With HSE06 + spin-orbit coupling, we obtain for antiperovskite Ca3BiN (space group Pm-3m, cubic) a S_undoped(300 K) of 325 uV/K, a S_undoped(600 K) of 166 uV/K and a S_undoped(900 K) of 104 uV/K.

Calculations on hexagonal La2O2S with DD-RSH-CAM with spin-orbit coupling yield a computed Eg of 4.70 eV.

With DFT-r2SCAN, we obtain for YPdIn (space group Pnma) an average volume per atom of 21.9 Å3/atom.

Calculations on C10H11NO2S (space group P-1, triclinic) with r2SCAN+rVV10 yield an average Bader volume of C of 9.5 Å3, an average Bader volume of H of 6.2 Å3, an average Bader volume of O of 18.0 Å3, an average Bader volume of N of 11.1 Å3 and an average Bader volume of S of 24.9 Å3.

With r2SCAN + spin-orbit coupling, we obtain for conduction electrons in Bi1 Ca2 O1 Sb1 Sr2 (space group I4mm, tetragonal) (remark: The undoped crystal's own electrons and holes change the coefficient by 10 μV/K or more up to 10¹⁸ per cm³ at 900 K, and the second set's often at heavier doping and lower temperature too. Those values hang on the gap, and on giving electrons and holes the same relaxation time. r2SCAN usually makes a gap too narrow. HSE06 gives these bands a gap of 0.90 eV) a thermoelectric power (TEP) at 600 K with doping of 1e+18 per cubic centimetre of -423 uV/K, a thermoelectric power (TEP) at 600 K with doping of 1e+19 per cubic centimetre of -232 uV/K and a thermoelectric power (TEP) at 600 K with doping of 1e+20 per cubic centimetre of -86 uV/K.

With DFT-r2SCAN, we obtain for the (100) surface of Sc4C3 (space group I-43d) (ending in half a plane of C over 2 Sc, from the bulk band edges) a surface ionization energy of 2.96 eV.

With Boltzmann equation in PET-OMat, on a structure that the potential relaxed and DFT didn't, we obtain for Ga2 O4 Zn1 (space group Fd-3m, cubic) (temperature: 300) a fractional contribution of the wave-like channel to κph at T = 300 K from the BTE using a machine-learning potential (MLP) of 3.89 %, a 4ph share of the total scattering rate of heat-carrying phonons at 300 K (phonon BTE with an ML potential) of 4.0 %, a κ-weighted median phonon MFP (MLIP, BTE, 300 K) of 109.2 nm, a lattice contribution to the a-axis thermal conductivity at 300 K (MLFF + BTE) of 18.43 W/m-K, a MLIP-based phonon thermal conductivity in the b direction at 300 K from Boltzmann transport theory of 18.43 W/m-K and a κph ∥ c (300 K, BTE, ML potential) of 18.43 W/m-K. Experiment gives it a thermal conductivity of 22.1 W/(m K) (spinel, single crystal, 298 K) and a thermal conductivity of 22.1 W/(m K) (single crystal, 295 K, laser flash diffusivity).

Calculations on Al8 La1 Y3 (space group P3m1, trigonal) with DFT-r2SCAN yield an imaginary part of the dielectric constant due to interband transitions at 3 eV of 19 and an imaginary part of the dielectric constant due to interband transitions at 5 eV of 7.6.

With r2SCAN+rVV10, we obtain for Hf1 S6 U2 (space group C2/m, monoclinic) a net magnetic moment of the monolayer of 4 μB per formula unit, a layer thickness between outermost atomic planes of 2.82 Å, an interlayer distance in the bulk crystal of 5.82 Å and a min. interlayer contact length of 3.71 Å.

Calculations on Cu1 Zr2 (space group C2/m, monoclinic) (2.5 GPa) with DFT-r2SCAN yield a unit-cell parameter a of 10.53 Å, a cell length b of 3.234 Å, a c of 8.099 Å, a volumetric mass density of 7.146 g/cm^3, a mean NN distance of 2.638 Å and a shortest Zr–neighbor distance in the first coordination shell of 2.673 Å.

Calculations on Cl1 Rh1 Te1 (space group C2/m, monoclinic) with r2SCAN+rVV10 yield a layer thickness between outermost atomic planes of 2.77 Å, an interlayer distance in the bulk crystal of 5.72 Å and a min. interlayer contact length of 3.68 Å.

Calculations on As1 Cu1 Te3 (space group Cmc21, orthorhombic) with r2SCAN+rVV10 (remark: may be too low, without LO-TO splitting) yield a largest phonon frequency in the Brillouin zone of 190 cm-1.

Calculations on the (001) face of F4 Fe1 Sn1 (space group P-1, triclinic) (Sn-terminated, with 2 F beneath, from the bulk band edges) with DFT-HSE06 yield a surface ionization energy of 5.12 eV.

Calculations on Al6 Sb4 Te3 (space group R3, rhombohedral) with r2SCAN+rVV10 yield a bulk elastic modulus of 42 GPa.

With DFT-r2SCAN, we obtain for Ti3Nb2Ga2 (space group R-3m) an absorption cross section per particle volume (C_abs/V) for a small sphere immersed in water, 400 to 700 nm of 12 μm²/μm³ and an absorption cross section per particle volume (C_abs/V) for a small sphere immersed in water, 700 to 1350 nm of 4.1 μm²/μm³.

With DFT-r2SCAN, we obtain for Ba1 Ru4 Sn6 (space group I-42m, tetragonal) a bulk elastic modulus of 113 GPa.

With r2SCAN+rVV10, we obtain for a-Zn0.67Ge0.28Al0.05O1.305 (remark: a learned potential made the glass) an electronic contribution to the dielectric constant of 3.63 and a static permittivity εs of 11.2.

Calculations on a-Zr0.43Ti0.24Sc0.19Hf0.14O1.905 with r2SCAN+rVV10 (remark: a learned potential made the glass) yield a gravimetric density of 5.492 g/cm^3, a modulus of elasticity in tension of 138.684 GPa, a mean cation coordination number of 6.260, an average bond length d_avg of 2.085 Å and a ΔE_form of -3.616 eV/atom.

Calculations on As1 K1 Li2 O4 (space group I-42m, tetragonal) with DFT-r2SCAN yield an EFG Vzz (K) of 0.37 ×10²¹ V/m², an asymmetry parameter of the electric field gradient at K of 0.00, an unsigned quadrupole coupling constant (QCC) of K of 0.536 MHz, a highest zero-field quadrupole resonance frequency of the K nuclei of 0.268 MHz, an EFG Vzz (Li) of 0.23 ×10²¹ V/m² and an asymmetry parameter of the electric field gradient at Li of 0.00.

Calculations on Rh2 Si1 Ti1 (space group I4/mmm, tetragonal) with DFT-r2SCAN yield a C11 of 294 GPa, a C12 of 247 GPa, a C13 of 172 GPa, a C33 of 363 GPa, a C44 of 64.6 GPa and a C66 of 191 GPa.

With r2SCAN+rVV10, we obtain for K2 Np1 Rh2 Se6 (space group C2/m, monoclinic) an energy separation to the next valence band of the same spin of 0.06 eV.

With r2SCAN+U and HSE06, we obtain for tavorite LiFe(PO4)(OH) a position of the strongest infrared absorption band of 1035 cm-1, an infrared intensity IIR of the strongest IR-active phonon of 1188 km/mol, a total intensity of the IR-active modes of 8100 km/mol and a highest polar LO phonon frequency of 3498 cm-1.

Calculations on beta-USi2 (space group P6/mmm) (+3% biaxial strain in the (10-10) plane) with DFT-r2SCAN yield a density of states N(E) averaged over approximately EF ± 0.2 eV of 1.249 states/eV per atom, an average vF of 2.246 10⁵ m/s, a DOS spin polarization near EF of 55.00 %, a highest spin magnetic moment among all atomic sites of 2.035 Bohr magnetons, a total energy per atom referenced to zero strain of 20.19 meV per atom and an average in-plane stress (tensile positive) of 4.100 GPa.

With DFT-r2SCAN, we obtain for La (space group P6/mmm, hexagonal) a La-5d N(EF) per eV per La atom of 1.17 and a La-4f N(EF) per eV per La atom of 0.11.